[DFT-r2SCAN] Li₂SiO₃ (space group P3₁): density = 2.55 g/cm³, ΔE vs. competing phases = 38 meV per atom, cohesive energy of the solid = 5.42 eV/atom; vs measured: Li2SiO3 (Cmc21): density 2.52 g/cm³
[r²SCAN+rVV10] BiPaO4 (space group I41/amd): density = 10.30 g/cm³, cohesive energy of the solid = 6.36 eV/atom
[DFT-PBEsol] Tl₂SiF₆ (space group Fm3̄m): density = 6.175 g/cm³, ⟨dNN⟩ = 1.997 Å, a-axis lattice constant = 8.399 Å, average of the 12 shortest interatomic distances from the Tl site = 2.995 Å; vs measured: density 5.72 g/cm³, a = 8.475 Å (single crystal, 100 K, single-crystal X-ray diffraction)
[DFT-r2SCAN] Ta₂NiOs (space group Fm3̄m): density = 16.62 g/cm³, cohesive energy of the solid = 7.39 eV/atom, DOS at the Fermi level = 0.64 per eV per atom
[DFT-r2SCAN] LiTaNi₂Sb₂ (space group R3m): density = 8.81 g/cm³, cohesive energy of the solid = 4.45 eV/atom
[DFT-r2SCAN] LiRaCl₃ (space group P4/mbm): density = 4.64 g/cm³, cohesive energy of the solid = 3.94 eV/atom
[DFT-r2SCAN] Sr2ZnWO6 (space group I4/m): density = 6.93 g/cm³, ΔE vs. competing phases = -11 meV per atom, cohesive energy of the solid = 5.72 eV/atom
[r²SCAN+rVV10] LiVO₃ (space group C2/c): density = 3.53 g/cm³, cohesive energy of the solid = 5.53 eV/atom; vs measured: density 3.0005 g/cm³ (monoclinic)